Calculated properties

Q: What does r²SCAN give for PtS2 [Fd-3m] (temperature: 300)?
A: The lattice thermal conductivity κ_L in the c direction at room temperature from the phonon BTE with the r2SCAN functional is 41.52 W m⁻¹ K⁻¹ and the r2SCAN isotope effect P = (κ_pure − κ_nat)/κ_nat on the lattice thermal conductivity at room temperature is 2.0 %.
Experimentally, PtS2 (P-3m1) has a thermal conductivity of 85.6 W/(m K) (film, 4 nm, in the basal plane, 295 K, optothermal Raman).

Q: What does r²SCAN give for MgGa2GeN4 [Pmn21] (temperature: 300)?
A: The lattice thermal conductivity κ_L in the c direction at room temperature from the phonon BTE with the r2SCAN functional is 97.59 W m⁻¹ K⁻¹.

Q: What does r²SCAN give for Al4 As5 Ga1 [P3m1] (temperature: 300)?
A: The lattice thermal conductivity κ_L in the c direction at room temperature from the phonon BTE with the r2SCAN functional is 29.08 W m⁻¹ K⁻¹.

Task: estimate the r²SCAN+rVV10 result for Al3 Li1 Sb2 Te2 [P-4m2] (temperature: 300).
Answer: lattice thermal conductivity κ_L in the c direction at room temperature from the phonon BTE with the r2SCAN functional 5.65 W m⁻¹ K⁻¹

Task: estimate the r²SCAN+rVV10 result for As1 Ir1 Sb1 [P21/c] (temperature: 300).
Answer: lattice thermal conductivity κ_L in the c direction at room temperature from the phonon BTE with the r2SCAN functional 26.48 W m⁻¹ K⁻¹